Au5Zn4Al [P4/mmm] was studied in r²SCAN+SOC, where its density of states within about 0.2 eV of the Fermi level equals 0.224 states/eV per atom. NaPtGe3 [I4mm] was studied in r2SCAN meta-GGA, where its density equals 7.30 g/cm³, its energy above competing phases equals 50 meV/atom, its cohesive energy equals 3.94 eV/atom and its states at Fermi level equals 0.37 per eV per atom. Within r2SCAN meta-GGA, a chemically disordered alloy of Ba(RuxCr1−x)2As2 (x = 0.25) [I4/mmm] is found to have a mixing energy of 30.0 meV/atom, an interaction parameter of 0.399 eV per shared site, a density of 6.18 g/cm³ and a volume above Vegard's law of 0.0 %. K2FeF5·H2O [C2/c] was studied in r²SCAN+U, where its electrons per atom (filled shells, K 3p) equals 6.0, its band centre from the valence band top (filled shells, K 3p) equals -10.12 eV, its electrons per atom (filled shells, Fe 3d) equals 5.5, its band centre from the valence band top (filled shells, Fe 3d) equals -5.01 eV, its electrons per atom (filled shells, O 2p) equals 5.1 and its band centre from the valence band top (filled shells, O 2p) equals -3.41 eV. Within r²SCAN + SOC, ordered RbIn0.5Ga0.5F3 [R-3] is found to have a valence spin splitting of 0.00 meV, a valence spin splitting coefficient α of 0.00 eV Å, a conduction spin splitting of 0.00 meV and a conduction spin splitting coefficient α of 0.00 eV Å. La2NiInO6 [P2_1/c] was studied in r²SCAN+U, where its electrons per atom (filled shells, In 5s) equals 0.5, its band centre from the valence band top (filled shells, In 5s) equals -5.70 eV, its electrons per atom (filled shells, In 5p) equals 0.6, its band centre from the valence band top (filled shells, In 5p) equals -3.72 eV, its electrons per atom (filled shells, O 2p) equals 4.9 and its band centre from the valence band top (filled shells, O 2p) equals -2.48 eV. SrMgGa2Al2 [P-3m1] was studied in r2SCAN meta-GGA, where its field gradient Vzz (Sr) equals -1.15 ×10²¹ V/m², its field gradient's asymmetry (Sr) equals 0.00, its quadrupole coupling size (Sr) equals 8.45 MHz, its highest NQR line (Sr) equals 1.41 MHz, its field gradient Vzz (Mg) equals 0.03 ×10²¹ V/m² and its field gradient Vzz (Ga) equals 4.29 ×10²¹ V/m². LaYO3 [P2_1/m] was studied in r2SCAN meta-GGA, where its shear modulus equals 38.6 GPa, its Young's modulus equals 101 GPa, its Poisson ratio equals 0.30, its density equals 4.90 g/cm³, its hydrostatic bulk modulus equals 83.2 GPa and its universal anisotropy index equals 1.5. I-42m Zr3GeO8(101) on Imm2 SrSi6N8(110) was studied in r²SCAN+rVV10, where its shortest distance across equals 1.67 Å. Within DFT (PBEsol), Y2O2Te [I4/mmm] (+1.6% biaxial strain in the (110) plane) is found to have a lowest optical phonon at the zone centre (negative if imaginary) of 56.59 cm⁻¹. Ta2Li [P2_1/m] was studied in CHGNet 0.3.0 (machine-learned potential) (remark: doubtful: it relaxed to a cell whose proportions differ from the given one's by over 8%), where its lowest optical phonon at the zone centre (negative if imaginary) equals 53.96 cm⁻¹. Within r²SCAN+rVV10, the 237Np Mössbauer spectrum of Cs3PbNp3S8 [R-3m] is found to have an isomer shift against NpAl2 (Np) of 5 mm/s. Within r²SCAN+U, KUSi2O7 [P4/mbm] is found to have an energy above hull of 0.0 meV/atom and a density of 4.22 g/cm³. A N–Si defect pair (N_O–Si_Al) in α-Al2O3 was studied in r2SCAN meta-GGA (remark: N_O–Si_Al(+4) may not be converged), where its transition level above valence band (+4/+3) equals -0.57 eV. Rb2HgPu3O12 [P-1] was studied in r²SCAN+U, where its net spin moment (with spin-orbit coupling) equals 1.88 μB per formula unit. Y6AlSn [P4/mmm] was studied in HSE06 hybrid DFT (remark: doubtful: it includes the strain energy of another functional's geometry), where its energy of formation equals -0.32 eV/atom. AsSeS(111) [C2/m] was studied in r²SCAN+rVV10 (remark: perhaps lowered by a distortion), where its surface energy equals 0.15 J/m2. Within r2SCAN meta-GGA, Y3GeOS [P21/m] is found to have an elastic constant (C46) of 2.3 GPa. Within r²SCAN shifted to the HSE06 gap, Zn2P2O7 [P-1] is found to have an onset of direct absorption at 1 per μm of 6.92 eV, a calculated onset above band gap of 0.89 eV, an onset of direct absorption at 10 per μm of 7.98 eV, a direct absorption at 589 nm of 0.00 per μm and an efficiency of an ideal solar cell 0.5 μm thick by direct absorption of 0.0 %. Within r²SCAN+U, ZnCr2O4 [P1] is found to have a net moment of 0.00 μB/atom. Within r2SCAN meta-GGA, Pt3CuZn2 [P4/mmm] is found to have a shear modulus of 66.7 GPa, a Young's modulus of 180 GPa, a Poisson ratio of 0.35, a density of 15.5 g/cm³, a hydrostatic bulk modulus of 202 GPa and a universal anisotropy index of 1.4. Within r²SCAN+U, KMgCrF6 [P-31c] is found to have a distance to the next valence band of its spin of 0.00 eV and a distance to the valence top of the other spin of 2.40 eV. Within DFT (PBEsol), MgAl2O4 [Cmcm] (+1% uniaxial strain along [001]) is found to have a lowest optical phonon at the zone centre (negative if imaginary) of 113.4 cm⁻¹, a mean electronic relative permittivity of 3.335 and a long-wavelength refractive index (mean over directions) of 1.826. Measurements on unstrained MgAl2O4 (Fd-3m) find an electronic permittivity of 2.77 (300 K, infrared reflectance) and a refractive index of 1.72 (mean index). Free holes in Ga2SiS [I-42d] was studied in r²SCAN + SOC, where its highest power factor over relaxation time (300 K) equals 34 ×10¹⁰ W/(m K² s), its highest power factor over relaxation time (600 K) equals 71 ×10¹⁰ W/(m K² s) and its highest power factor over relaxation time (900 K) equals 100 ×10¹⁰ W/(m K² s). Within r2SCAN meta-GGA, MgTi2Nb(110) [P4/mmm] (film thickness 7.0 Å) is found to have a mean distance to the nearest neighbour of 2.756 Å, a distance between the film's outermost nuclei of 4.666 Å and a shortest distance between two atoms of 2.663 Å. Within r2SCAN meta-GGA, HfTiIrCu [F-43m] is found to have a mean Bader basin volume (Hf) of 12.9 Å³, a mean Bader basin volume (Ti) of 10.2 Å³, a mean Bader basin volume (Ir) of 25.5 Å³ and a mean Bader basin volume (Cu) of 15.2 Å³. GdMnCl6 [C2] was studied in HSE06 hybrid DFT, where its calculated band gap equals 1.44 eV. Within r2SCAN meta-GGA, BaAlSi5O2N7 [P1] is found to have a refractive indices for light polarised (at θ = 44° from z and φ = 86° from x) of 1.921, a refractive indices for light polarised (at θ = 51° from z and φ = −63° from x) of 1.935 and a refractive indices for light polarised (at θ = 74° from z and φ = −167° from x) of 1.959. Ti2WAl3 [P-3m1] was studied in PET-OMAD-S (machine-learned potential), where its volume equals 15.4 Å³/atom. Cr2NiRh2 [C2/m] was studied in r2SCAN meta-GGA, where its mean spins with what they induce (Cr) equals 2.2 μB. CaNb4O11 [P6_322] was studied in r2SCAN meta-GGA, where its vibrational free energy (50 K) equals 68 meV/atom, its vibrational free energy (100 K) equals 67 meV/atom, its vibrational free energy (200 K) equals 58 meV/atom, its vibrational free energy (298 K) equals 42 meV/atom, its vibrational free energy (600 K) equals -43 meV/atom and its vibrational free energy (1000 K) equals -211 meV/atom. Within DFT (PBEsol), HgZn5STe3Se2 [Pm] is found to have a hole mass (harmonic mean over directions) of 0.154 m_e.